Calculated properties

Task: estimate the harmonic phonons in HSE06 (as a correction to r²SCAN's) result for monoclinic OsP$_4$Pt in P2$_1$, #4 (element: Pt).
Answer: ratio of the lowest phonon gap's upper edge to its lower (1 if there is no gap) by HSE06 1.16, zero-point energy by HSE06 57.3 meV per atom, vibrational entropy at 298 K by HSE06 122.4 J/(mol K), harmonic heat capacity at 298 K by HSE06 122.4 J/(mol K), mean frequency of Pt's vibrations by HSE06 154 cm⁻¹ and mean force constant of Pt by HSE06 316 N/m

Task: estimate the PBEsol+DMFT result for monoclinic Al$_5$CuNi$_2$ in P2, #3.
Answer: electronic heat capacity coefficient γ 6.424 mJ/(mol K²)

Task: estimate the DFT (r2SCAN) result for hexagonal F$_6$Ga$_3$O$_6$RbSe$_2$ in P6$_3$mc, #186.
Answer: vibrational entropy (50 K) 50 J/(mol K), vibrational entropy (100 K) 131 J/(mol K), vibrational entropy (200 K) 292 J/(mol K), vibrational entropy (298 K) 419 J/(mol K), vibrational entropy (600 K) 693 J/(mol K) and vibrational entropy (1000 K) 913 J/(mol K)

Q: What does DFT (r2SCAN) give for orthorhombic MgPtSr in Pnma, #62?
A: The isochoric heat capacity (50 K) is 32.4 J/(mol K), the isochoric heat capacity (100 K) is 54.9 J/(mol K), the isochoric heat capacity (200 K) is 68.4 J/(mol K), the isochoric heat capacity (298 K) is 71.7 J/(mol K), the isochoric heat capacity (600 K) is 74.1 J/(mol K) and the isochoric heat capacity (1000 K) is 74.4 J/(mol K).

Q: What does DFT (r2SCAN) give for Cu4Ag3 in I4/mmm?
A: The energy above hull is 57 meV/atom, the cohesive energy is 3.40 eV/atom, the states at Fermi level is 0.29 per eV per atom, the unenhanced Sommerfeld coefficient is 4.76 mJ/(mol K²) and the density is 9.82 g/cm³.

Q: What does r²SCAN+U give for AgCoF3 in R-3c?
A: The isochoric heat capacity (50 K) is 35.0 J/(mol K), the isochoric heat capacity (100 K) is 67.5 J/(mol K), the isochoric heat capacity (200 K) is 100.0 J/(mol K), the isochoric heat capacity (298 K) is 112.0 J/(mol K), the isochoric heat capacity (600 K) is 121.0 J/(mol K) and the isochoric heat capacity (1000 K) is 123.5 J/(mol K).

Q: What does PBEsol+DMFT give for tetragonal Cr$_2$Si$_2$Sm in I4/mmm, #139?
A: The electronic heat capacity coefficient γ is 35.785 mJ/(mol K²).

Task: estimate the DFT (r2SCAN) result for BaCu2Ga in P63/mmc.
Answer: energy above hull 4 meV/atom, cohesive energy 3.42 eV/atom, states at Fermi level 0.48 per eV per atom, unenhanced Sommerfeld coefficient 4.56 mJ/(mol K²) and density 6.18 g/cm³

Q: What does DFT (r2SCAN) give for monoclinic NiPtRh$_6$ in C2/m, #12?
A: The energy above hull is 37 meV/atom, the cohesive energy is 5.37 eV/atom, the states at Fermi level is 1.29 per eV per atom, the unenhanced Sommerfeld coefficient is 24.40 mJ/(mol K²), the density is 13.28 g/cm³ and the formation energy with spin-orbit coupling is 0.001 eV/atom.

Q: What does DFT (r2SCAN) give for tetragonal AlCo$_2$GaIr$_2$Mn$_2$ in P$\bar{4}$m2, #115?
A: The energy above hull is 11 meV/atom, the cohesive energy is 5.07 eV/atom, the states at Fermi level is 0.29 per eV per atom, the unenhanced Sommerfeld coefficient is 5.52 mJ/(mol K²), the density is 11.26 g/cm³ and the formation energy with spin-orbit coupling is -0.492 eV/atom.

Task: estimate the DFT (r2SCAN) result for YAuGe in P63mc.
Answer: energy above hull 0.0 meV/atom, cohesive energy 4.73 eV/atom, states at Fermi level 0.13 per eV per atom, unenhanced Sommerfeld coefficient 0.93 mJ/(mol K²), density 9.48 g/cm³ and formation energy with spin-orbit coupling -0.942 eV/atom
In experiments on it, the Sommerfeld coefficient is 0.66 mJ/(mol K²) (down to 0.5 K, from the heat capacity, on a single crystal).

Q: What does PBEsol+DMFT give for rhombohedral N$_2$V$_3$ in R$\bar{3}$c, #167?
A: The electronic heat capacity coefficient γ is 10.625 mJ/(mol K²).

Task: estimate the r²SCAN+rVV10 result for cubic AsHgNaPb in F$\bar{4}$3m, #216.
Answer: energy above hull 93 meV/atom, cohesive energy 2.19 eV/atom, states at Fermi level 0.018 per eV per atom, unenhanced Sommerfeld coefficient 0.16 mJ/(mol K²), density 8.44 g/cm³ and formation energy with spin-orbit coupling -0.150 eV/atom

Task: estimate the PBEsol+DMFT result for orthorhombic NbC (niobium carbide) in Amm2, #38.
Answer: electronic heat capacity coefficient γ 4.354 mJ/(mol K²)
Experiment gives NbC (Fm-3m) a Sommerfeld coefficient of 2.6 mJ/(mol K²) (low-temperature specific heat).

Task: estimate the DFT (r2SCAN) result for tetragonal CuGe$_2$Zr in P4/nmm, #129.
Answer: volume at 300 K 16.68 Å³/atom, density at 300 K 7.47 g/cm³, static bulk modulus 125 GPa, bulk modulus at 0 K 124 GPa, bulk modulus at 300 K 120 GPa and heat capacity at constant pressure at 300 K 97.2 J/(mol K)

Task: estimate the DFT (PBEsol) result for full-Heusler Fe$_2$GaNb in Fm$\bar{3}$m, #225.
Answer: lowest optical phonon at the zone centre (negative if imaginary) 219.4 cm⁻¹, mean linear thermal expansion coefficient at 300 K 7.259 10⁻⁶/K, mean Grüneisen parameter at 300 K 1.712, heat capacity at constant pressure at 300 K 91.56 J/(mol K) and entropy at 298.15 K 102.16 J/(mol K)